rhombohedral AlLaO₃ was studied in r2SCAN, where its largest eigenvalue of κ_lat (r2SCAN, phonon BTE, T = 300 K) equals 11.26 W/m·K.
Within r2SCAN, CuSi2O5 (Pnnm) (temperature: 300) (remark: without scattering by spins) is found to have a largest eigenvalue of κ_lat (r2SCAN, phonon BTE, T = 300 K) of 11.04 W/m·K, a r2SCAN-BTE orientationally averaged lattice thermal conductivity at 300 K in the isotopically pure limit of 5.54 W/m·K, a lattice thermal conductivity along the a axis at 300 K from the Boltzmann transport equation with r2SCAN of 1.46 W/m·K, a BTE-calculated b-direction phonon thermal conductivity κph at 300 K in r2SCAN of 3.93 W/m·K and a c-axis κ_lat at 300 K from first-principles Boltzmann transport (r²SCAN) of 11.04 W/m·K.
Within r2SCAN, SrTa4O10 (P1) is found to have a largest eigenvalue of κ_lat (r2SCAN, phonon BTE, T = 300 K) of 5.99 W/m·K.
MgZn2As2 (P-3m1) (temperature: 300) was studied in r²SCAN+rVV10, where its largest eigenvalue of κ_lat (r2SCAN, phonon BTE, T = 300 K) equals 3.18 W/m·K, its r2SCAN-BTE orientationally averaged lattice thermal conductivity at 300 K in the isotopically pure limit equals 2.84 W/m·K, its four-phonon contribution to the total scattering rate of heat-carrying phonons at 300 K (BTE, r2SCAN) equals 11.1 %, its mean free path above which phonons carry half of the heat at 300 K (Boltzmann transport, r²SCAN) equals 14.5 nm, its lattice thermal conductivity along the a axis at 300 K from the Boltzmann transport equation with r2SCAN equals 3.18 W/m·K and its BTE-calculated b-direction phonon thermal conductivity κph at 300 K in r2SCAN equals 3.18 W/m·K.
PbMg₂SiP₄ (I4̄) was studied in r2SCAN, where its largest eigenvalue of κ_lat (r2SCAN, phonon BTE, T = 300 K) equals 12.96 W/m·K.
Within r²SCAN+rVV10, PoSe₂ (P3̄m1) (temperature: 300) is found to have a largest eigenvalue of κ_lat (r2SCAN, phonon BTE, T = 300 K) of 6.29 W/m·K, a r2SCAN-BTE orientationally averaged lattice thermal conductivity at 300 K in the isotopically pure limit of 4.72 W/m·K, a four-phonon contribution to the total scattering rate of heat-carrying phonons at 300 K (BTE, r2SCAN) of 8.7 %, a mean free path above which phonons carry half of the heat at 300 K (Boltzmann transport, r²SCAN) of 36.7 nm, a lattice thermal conductivity along the a axis at 300 K from the Boltzmann transport equation with r2SCAN of 6.29 W/m·K and a BTE-calculated b-direction phonon thermal conductivity κph at 300 K in r2SCAN of 6.29 W/m·K.
ordered Na₁.₅Li₁.₅As (P2₁/m) was studied in r2SCAN, where its largest eigenvalue of κ_lat (r2SCAN, phonon BTE, T = 300 K) equals 1.69 W/m·K.
Within r2SCAN, In₄Bi₂Se₉ (P3̄c1) is found to have a largest eigenvalue of κ_lat (r2SCAN, phonon BTE, T = 300 K) of 1.09 W/m·K.
Within r2SCAN, Cu₂Gd₂As₃O (P2₁/m) (temperature: 300) (remark: without scattering by electrons or spins; metallic, and in good metals electrons carry most of the heat; the lattice part leaves out scattering by electrons, so may be too high) is found to have a largest eigenvalue of κ_lat (r2SCAN, phonon BTE, T = 300 K) of 5.12 W/m·K, a r2SCAN-BTE orientationally averaged lattice thermal conductivity at 300 K in the isotopically pure limit of 3.81 W/m·K, a lattice thermal conductivity along the a axis at 300 K from the Boltzmann transport equation with r2SCAN of 4.91 W/m·K, a BTE-calculated b-direction phonon thermal conductivity κph at 300 K in r2SCAN of 5.12 W/m·K and a c-axis κ_lat at 300 K from first-principles Boltzmann transport (r²SCAN) of 1.33 W/m·K.
Within r2SCAN, SnZr₃O₈ (P4̄3m) is found to have a largest eigenvalue of κ_lat (r2SCAN, phonon BTE, T = 300 K) of 4.09 W/m·K.
Within r²SCAN+rVV10, skippenite (Bi₂TeSe₂) is found to have a largest eigenvalue of κ_lat (r2SCAN, phonon BTE, T = 300 K) of 2.17 W/m·K.
Zn₂SiS₄ (I4̄2m) was studied in r2SCAN, where its largest eigenvalue of κ_lat (r2SCAN, phonon BTE, T = 300 K) equals 16.41 W/m·K and its r2SCAN isotope effect P = (κ_pure − κ_nat)/κ_nat on the lattice thermal conductivity at 300 K equals 4.1 %.
HgCuAgSiS₄ (I4̄) was studied in r²SCAN+rVV10, where its largest eigenvalue of κ_lat (r2SCAN, phonon BTE, T = 300 K) equals 0.83 W/m·K.
Pt₄BaAs₆ (C2/c) (temperature: 300) was studied in r2SCAN, where its largest eigenvalue of κ_lat (r2SCAN, phonon BTE, T = 300 K) equals 9.78 W/m·K, its r2SCAN-BTE orientationally averaged lattice thermal conductivity at 300 K in the isotopically pure limit equals 9.09 W/m·K, its four-phonon contribution to the total scattering rate of heat-carrying phonons at 300 K (BTE, r2SCAN) equals 3.5 %, its mean free path above which phonons carry half of the heat at 300 K (Boltzmann transport, r²SCAN) equals 97.9 nm, its lattice thermal conductivity along the a axis at 300 K from the Boltzmann transport equation with r2SCAN equals 9.02 W/m·K and its BTE-calculated b-direction phonon thermal conductivity κph at 300 K in r2SCAN equals 9.78 W/m·K.
Within r²SCAN+rVV10, In₂TeSe₄ (I4/m) is found to have a largest eigenvalue of κ_lat (r2SCAN, phonon BTE, T = 300 K) of 3.94 W/m·K.
ZnBe2Se3 (I-4m2) (temperature: 300, grain: 20) was studied in r²SCAN+rVV10, where its largest eigenvalue of κ_lat (r2SCAN, phonon BTE, T = 300 K) equals 27.14 W/m·K, its r2SCAN-BTE orientationally averaged lattice thermal conductivity at 300 K in the isotopically pure limit equals 26.02 W/m·K, its four-phonon contribution to the total scattering rate of heat-carrying phonons at 300 K (BTE, r2SCAN) equals 7.2 %, its mean free path above which phonons carry half of the heat at 300 K (Boltzmann transport, r²SCAN) equals 148.8 nm, its lattice thermal conductivity along the a axis at 300 K from the Boltzmann transport equation with r2SCAN equals 27.14 W/m·K and its BTE-calculated b-direction phonon thermal conductivity κph at 300 K in r2SCAN equals 27.14 W/m·K.
1T-SnSe2 (P-3m1) (temperature: 300) was studied in r²SCAN+rVV10, where its largest eigenvalue of κ_lat (r2SCAN, phonon BTE, T = 300 K) equals 9.71 W/m·K, its r2SCAN-BTE orientationally averaged lattice thermal conductivity at 300 K in the isotopically pure limit equals 7.11 W/m·K, its four-phonon contribution to the total scattering rate of heat-carrying phonons at 300 K (BTE, r2SCAN) equals 4.7 %, its mean free path above which phonons carry half of the heat at 300 K (Boltzmann transport, r²SCAN) equals 31.5 nm, its lattice thermal conductivity along the a axis at 300 K from the Boltzmann transport equation with r2SCAN equals 9.71 W/m·K and its BTE-calculated b-direction phonon thermal conductivity κph at 300 K in r2SCAN equals 9.71 W/m·K. In experiments on SnSe2 (P-3m1), the thermal conductivity is 6.9 W/(m K) (single crystal, in the basal plane, 300 K, laser flash).
Within r2SCAN, Hg3BeTe4 (P-43m) is found to have a largest eigenvalue of κ_lat (r2SCAN, phonon BTE, T = 300 K) of 0.95 W/m·K.
LiSiBO₄ (I4̄) (temperature: 300) was studied in r2SCAN, where its largest eigenvalue of κ_lat (r2SCAN, phonon BTE, T = 300 K) equals 28.30 W/m·K, its r2SCAN-BTE orientationally averaged lattice thermal conductivity at 300 K in the isotopically pure limit equals 28.63 W/m·K, its four-phonon contribution to the total scattering rate of heat-carrying phonons at 300 K (BTE, r2SCAN) equals 5.8 %, its mean free path above which phonons carry half of the heat at 300 K (Boltzmann transport, r²SCAN) equals 43.4 nm, its lattice thermal conductivity along the a axis at 300 K from the Boltzmann transport equation with r2SCAN equals 28.30 W/m·K and its BTE-calculated b-direction phonon thermal conductivity κph at 300 K in r2SCAN equals 28.30 W/m·K.
Within r²SCAN+rVV10, Be₂BaAs₂ (I4/mmm) (temperature: 300) is found to have a largest eigenvalue of κ_lat (r2SCAN, phonon BTE, T = 300 K) of 6.93 W/m·K, a r2SCAN-BTE orientationally averaged lattice thermal conductivity at 300 K in the isotopically pure limit of 5.96 W/m·K, a four-phonon contribution to the total scattering rate of heat-carrying phonons at 300 K (BTE, r2SCAN) of 10.8 %, a mean free path above which phonons carry half of the heat at 300 K (Boltzmann transport, r²SCAN) of 15.3 nm, a lattice thermal conductivity along the a axis at 300 K from the Boltzmann transport equation with r2SCAN of 6.93 W/m·K and a BTE-calculated b-direction phonon thermal conductivity κph at 300 K in r2SCAN of 6.93 W/m·K.
Within r²SCAN+rVV10, Au3TaTe4 (P-43m) (temperature: 300) is found to have a largest eigenvalue of κ_lat (r2SCAN, phonon BTE, T = 300 K) of 1.82 W/m·K, a r2SCAN-BTE orientationally averaged lattice thermal conductivity at 300 K in the isotopically pure limit of 1.83 W/m·K, a four-phonon contribution to the total scattering rate of heat-carrying phonons at 300 K (BTE, r2SCAN) of 21.0 %, a mean free path above which phonons carry half of the heat at 300 K (Boltzmann transport, r²SCAN) of 90.3 nm, a lattice thermal conductivity along the a axis at 300 K from the Boltzmann transport equation with r2SCAN of 1.82 W/m·K and a BTE-calculated b-direction phonon thermal conductivity κph at 300 K in r2SCAN of 1.82 W/m·K.
AlGaInSb₃ (Imm2) was studied in r²SCAN+rVV10, where its largest eigenvalue of κ_lat (r2SCAN, phonon BTE, T = 300 K) equals 17.10 W/m·K.
Within r²SCAN+rVV10, ordered Hg₀.₅Cd₀.₅Se (P4̄m2) (temperature: 300) is found to have a largest eigenvalue of κ_lat (r2SCAN, phonon BTE, T = 300 K) of 0.76 W/m·K, a r2SCAN-BTE orientationally averaged lattice thermal conductivity at 300 K in the isotopically pure limit of 0.69 W/m·K, a Γ_4ph/Γ_total of heat-carrying phonons (r2SCAN+vdW, 300 K) of 49 %, a mean free path above which phonons carry half of the heat at 300 K (Boltzmann transport, r²SCAN) of 4.6 nm, a lattice thermal conductivity along the a axis at 300 K from the Boltzmann transport equation with r2SCAN of 0.76 W/m·K and a BTE-calculated b-direction phonon thermal conductivity κph at 300 K in r2SCAN of 0.76 W/m·K.
Within r2SCAN, GaMg₂AgTe₄ (I4̄) (temperature: 300) is found to have a largest eigenvalue of κ_lat (r2SCAN, phonon BTE, T = 300 K) of 3.04 W/m·K, a r2SCAN-BTE orientationally averaged lattice thermal conductivity at 300 K in the isotopically pure limit of 2.95 W/m·K, a four-phonon contribution to the total scattering rate of heat-carrying phonons at 300 K (BTE, r2SCAN) of 22.6 %, a mean free path above which phonons carry half of the heat at 300 K (Boltzmann transport, r²SCAN) of 116.8 nm, a lattice thermal conductivity along the a axis at 300 K from the Boltzmann transport equation with r2SCAN of 3.04 W/m·K and a BTE-calculated b-direction phonon thermal conductivity κph at 300 K in r2SCAN of 3.04 W/m·K.
Within r2SCAN, Fe3Al2Si3 (P-1) is found to have a largest eigenvalue of κ_lat (r2SCAN, phonon BTE, T = 300 K) of 12.43 W/m·K.
HfO2 (Pca21) was studied in r2SCAN, where its largest eigenvalue of κ_lat (r2SCAN, phonon BTE, T = 300 K) equals 12.35 W/m·K.
B₂AsP (P4̄m2) (temperature: 300) was studied in r²SCAN+rVV10, where its largest eigenvalue of κ_lat (r2SCAN, phonon BTE, T = 300 K) equals 445.92 W/m·K, its r2SCAN-BTE orientationally averaged lattice thermal conductivity at 300 K in the isotopically pure limit equals 439.90 W/m·K, its four-phonon contribution to the total scattering rate of heat-carrying phonons at 300 K (BTE, r2SCAN) equals 4.4 %, its mean free path above which phonons carry half of the heat at 300 K (Boltzmann transport, r²SCAN) equals 720.3 nm, its lattice thermal conductivity along the a axis at 300 K from the Boltzmann transport equation with r2SCAN equals 445.92 W/m·K and its BTE-calculated b-direction phonon thermal conductivity κph at 300 K in r2SCAN equals 445.92 W/m·K.
ordered Mg₀.₈₇₅Cd₀.₁₂₅O (R3̄m) (temperature: 300) was studied in r2SCAN, where its largest eigenvalue of κ_lat (r2SCAN, phonon BTE, T = 300 K) equals 19.58 W/m·K, its r2SCAN-BTE orientationally averaged lattice thermal conductivity at 300 K in the isotopically pure limit equals 16.97 W/m·K, its four-phonon contribution to the total scattering rate of heat-carrying phonons at 300 K (BTE, r2SCAN) equals 8.5 %, its mean free path above which phonons carry half of the heat at 300 K (Boltzmann transport, r²SCAN) equals 13.6 nm, its lattice thermal conductivity along the a axis at 300 K from the Boltzmann transport equation with r2SCAN equals 19.58 W/m·K and its BTE-calculated b-direction phonon thermal conductivity κph at 300 K in r2SCAN equals 19.58 W/m·K.
Al₂GaTlS₅ (Pna2₁) (temperature: 300) was studied in r2SCAN, where its largest eigenvalue of κ_lat (r2SCAN, phonon BTE, T = 300 K) equals 0.60 W/m·K, its r2SCAN-BTE orientationally averaged lattice thermal conductivity at 300 K in the isotopically pure limit equals 0.48 W/m·K, its four-phonon contribution to the total scattering rate of heat-carrying phonons at 300 K (BTE, r2SCAN) equals 23.0 %, its mean free path above which phonons carry half of the heat at 300 K (Boltzmann transport, r²SCAN) equals 1.3 nm, its lattice thermal conductivity along the a axis at 300 K from the Boltzmann transport equation with r2SCAN equals 0.36 W/m·K and its BTE-calculated b-direction phonon thermal conductivity κph at 300 K in r2SCAN equals 0.45 W/m·K.
Within r²SCAN+rVV10, berlinite-type BPO₄ (temperature: 300) is found to have a largest eigenvalue of κ_lat (r2SCAN, phonon BTE, T = 300 K) of 24.76 W/m·K, a r2SCAN-BTE orientationally averaged lattice thermal conductivity at 300 K in the isotopically pure limit of 16.12 W/m·K, a four-phonon contribution to the total scattering rate of heat-carrying phonons at 300 K (BTE, r2SCAN) of 13.6 %, a mean free path above which phonons carry half of the heat at 300 K (Boltzmann transport, r²SCAN) of 41.1 nm, a lattice thermal conductivity along the a axis at 300 K from the Boltzmann transport equation with r2SCAN of 11.69 W/m·K and a BTE-calculated b-direction phonon thermal conductivity κph at 300 K in r2SCAN of 11.69 W/m·K.
Within r2SCAN, Cd₃Sb₂O₈ (C2/m) is found to have a largest eigenvalue of κ_lat (r2SCAN, phonon BTE, T = 300 K) of 8.15 W/m·K.
Within r2SCAN, V₃Hg₂Sr₂KO₁₂ (I4₁/acd) (temperature: 300) is found to have a largest eigenvalue of κ_lat (r2SCAN, phonon BTE, T = 300 K) of 1.44 W/m·K, a r2SCAN-BTE orientationally averaged lattice thermal conductivity at 300 K in the isotopically pure limit of 1.31 W/m·K, a four-phonon contribution to the total scattering rate of heat-carrying phonons at 300 K (BTE, r2SCAN) of 10.1 %, a mean free path above which phonons carry half of the heat at 300 K (Boltzmann transport, r²SCAN) of 8.9 nm, a lattice thermal conductivity along the a axis at 300 K from the Boltzmann transport equation with r2SCAN of 1.44 W/m·K and a BTE-calculated b-direction phonon thermal conductivity κph at 300 K in r2SCAN of 1.44 W/m·K.